According to HSE03, FeTlSe<sub>2</sub> in C2/m, #12 (remark: not the ground state; doubtful: this method may have relaxed the cell to another structure than the given one) has a density of states within about 0.2 eV of the Fermi level of 0.290 states/eV per atom.
According to DFT (r2SCAN), Cs3Ca2PuO6 in C2/m has a volume of 18.6 Å³/atom.
At the r2SCAN+rVV10 shifted to the HSE06 gap level, CdBrCl2 in P-1 shows a refractive index at 589 nm (nearly perpendicular to the ab plane) of 1.74, a refractive index at 589 nm (at 12° from a) of 1.77 and a refractive index at 589 nm (at 14° from b) of 1.93.
At the hybrid DFT (HSE06) level, CuLuCaSeS<sub>2</sub> in Cmcm, #63 shows a calculated least direct gap of 2.21 eV and a calculated band gap with spin-orbit coupling of 2.09 eV.
According to HSE06 with spin–orbit coupling, electrons in SrAgAlF6 in P-31c has a Seebeck coefficient at 900 K (doping 1e+18 per cm³) of -569 μV/K, a Seebeck coefficient at 900 K (doping 1e+19 per cm³) of -372 μV/K and a Seebeck coefficient at 900 K (doping 1e+20 per cm³) of -187 μV/K.
At the DFT (r2SCAN) level, Na<sub>2</sub>SbF<sub>6</sub> in P4<sub>2</sub>/mnm, #136 shows an energy above hull of 104 meV/atom, a cohesive energy of 3.78 eV/atom, a density of 3.51 g/cm³ and a formation energy with spin-orbit coupling of -2.665 eV/atom.
At the DFT (r2SCAN) level, CuIrHf<sub>2</sub> in Fm-3m, #225 shows a reflectance (450 nm) of 32 %, a reflectance (550 nm) of 39 %, a reflectance (633 nm) of 54 % and a reflectance (650 nm) of 55 %.
According to r2SCAN+rVV10, YbO<sub>2</sub>H<sub>2</sub>Cl in Pnma, #62 has a volume of 11.3 Å³/atom. Measurements on it find a volume of 11.65 Å³/atom (140 K, diffraction).
At the hybrid DFT (HSE06) level, N on S's site in HgBeS2 in I-42d shows a transition level above valence band (+1/-1) of 0.71 eV and a transition level below conduction band (+1/-1) of 1.78 eV.
At the r2SCAN+rVV10 level, Co<sub>3</sub>Ge in I4/mmm, #139 shows a density of states within about 0.2 eV of the Fermi level of 0.879 states/eV per atom, a mean Fermi velocity of 2.747 10⁵ m/s, a spin polarisation near the Fermi level of -52.34 % and a largest spin moment on one atom of 1.666 μB.
At the DFT (r2SCAN) level, a (010)-oriented surface of Co<sub>2</sub>FeB in Pnma, #62 (6.5 Å thick) shows a net moment of 1.48 μB/atom.
According to r2SCAN+rVV10, C15H9BrCl2O in P-1 has a volume of 11.3 Å³/atom.
At the DFT (r2SCAN) level, Sc<sub>2</sub>AgAsSe<sub>2</sub> in I-4m2, #119 (lattice fixed to that of AgIn<sub>2</sub>AsSe<sub>2</sub>) shows a bulk modulus of 51 GPa.
According to DFT (r2SCAN), La3ScMg in C2/m has an elastic constant (C44) of 8.2 GPa, an elastic constant (C55) of 23.7 GPa, an elastic constant (C66) of 32.8 GPa, an elastic constant (C15) of -5.3 GPa, an elastic constant (C25) of 2.6 GPa and an elastic constant (C35) of 3.9 GPa.
According to DFT (r2SCAN), C incorporated on the N sublattice (C<sub>N</sub>) in PbNiK<sub>2</sub>N<sub>6</sub>O<sub>12</sub> in Fm-3, #202 (1 of 12 replaced) has a calculated widest gap near the Fermi level of 1.317 eV and a calculated gap between filled and empty levels of 1.317 eV.
According to r2SCAN+rVV10, MnCsTe<sub>2</sub> in C2/m, #12 has an electron mass (along b) of 0.44 m_e, an electron mass (at 23° from [10−1]) of 5.3 m_e and an electron mass (at 30° from [101]) of 13 m_e.